Simulation summary

WC run on La₄CuO₇ (No. 12), at 5 GPa finished: calculated energy band gap = 0.00 eV
DD-PBE0 run on M'-YTaO4 (P2/c), -1.5% biaxial strain in the (010) plane finished: calculated energy band gap = 6.26 eV [measured: YTaO4 (P2/c): optical gap = 5.1 eV (at an unstated temperature, from absorption and luminescence, on a powder)]
HISS run on In2Ga3N3As2 (Cm), (010) surface, 3.6 Å film finished: calculated energy band gap = 2.91 eV
r²SCAN+rVV10 run on KTaBr3Cl3 (R3m) finished: calculated energy band gap = 2.17 eV
HSE06 run on Na₂BiUO₆ (No. 14) finished: calculated energy band gap = 0.00 eV
HSE06 run on ZrCo2P2 (P-3m1), +1% uniaxial strain along [11-20] finished: calculated energy band gap = 0.00 eV
HSE06 run on KUH₂Br₈ (No. 2) finished: calculated energy band gap = 2.95 eV
r2SCAN run on AgAuInSb (No. 156) finished: calculated energy band gap = 0.00 eV
HSE06 run on Li2MgVO4 (P2/m) finished: calculated energy band gap = 3.05 eV
HSE06 run on Bi₂FeF₁₁ (No. 72) finished: calculated energy band gap = 0.28 eV
r2SCAN run on Pt4CuAl (P21/m) finished: calculated energy band gap = 0.00 eV
LDA run on SrHfS₃ (No. 148) finished: calculated energy band gap = 2.29 eV